Tables give the ionization energy of aluminum as 5.99 eV.

The ionization energy of the Cf atom is 6.28 eV.

The ionization energy of neon is 21.56 eV.

Palladium's ionization energy is 8.34 eV.

The element No has an ionization energy of 6.63 eV.

Tables give the ionization energy of technetium as 7.12 eV.